According to BEEF-vdW, monoclinic SnAu2Sr2 (space group C2/m, No. 12) has an electronic density of states near the Fermi level (within about 0.4 eV) of 0.354 states/eV per atom. At the r²SCAN+U level, monoclinic VCo2O5 (space group Cc, No. 9) shows a B_0 of 164 GPa. At the r²SCAN+rVV10 with HSE06 band edges level, a Te vacancy defect (Vac_Te) in tetragonal In2TeSe4 (space group I4/m, No. 87) (growth conditions giving the lowest defect formation energy) shows a formation energy for E_F in the middle of the band gap of 1.23 eV. At the r2SCAN level, trigonal CaNaSbCl6 (space group P312, No. 149) shows a calculated band gap of 3.64 eV. According to r²SCAN+rVV10 shifted to the HSE06 gap, orthorhombic NbCu2CsTe4 (space group Pna21, No. 33) has a n(0) of 2.83, a high-frequency relative permittivity of 8.03, a n at 589 nm of 3.65, an optical anisotropy Δn in the long-wavelength limit of 0.114, a birefringence at 589 nm of 0.196 and an energy at which direct absorption first reaches 1 per micrometre of 1.90 eV. At the HSE06 level, tetragonal RhIrMo2 (space group I4/mmm, No. 139) shows a frequency of the lowest Γ-point optical mode (negative values denote imaginary frequencies) of 144.0 1/cm. According to r²SCAN+rVV10, Tl3Ca2USe6 (space group C2/m) has a number of electrons in occupied 6s states per Tl atom of 1.9, a VBM-referenced center of mass of the occupied Tl 6s partial DOS of -4.19 eV, a number of electrons in occupied 6p states per Tl atom of 1.0, a number of electrons in occupied 6d states per U atom of 2.7, a number of electrons in occupied 5f states per U atom of 2.8 and a VBM-referenced center of mass of the occupied U 5f partial DOS of -0.73 eV. At the r2SCAN level, monoclinic Al3Ni6Mg (space group P21/m, No. 11) shows a B_0 of 160 GPa. According to PET-OMat-S (machine-learned potential), rhombohedral GePb9 (space group R3m, No. 160) has a formation energy from the elements of 0.30 eV atom⁻¹. At the SOGGA level, trigonal Mg2SiO4 (magnesium orthosilicate) (space group P-3m1, No. 164) shows an average volume per atom of 10.4 Å³/atom. As measured, Mg2SiO4 (Pnma) has a volume of 10.37 Å³/atom (295 K, diffraction). At the r²SCAN+rVV10 level, tetragonal Yb2Cs2AsP (space group P4mm, No. 99) shows a number of electrons in occupied 5p states per Cs atom of 5.9, an occupied Cs 5p band centre relative to E_F of -10.97 eV, a number of electrons in occupied 5d states per Yb atom of 1.6, an occupied Yb 4f band centre relative to E_F of -0.09 eV and a number of electrons in occupied 4s states per As atom of 1.5. At the r2SCAN level, RbCsAg3AuP2 (space group Cm) (remark: doubtful) shows a CBM effective mass of 0.26 m0.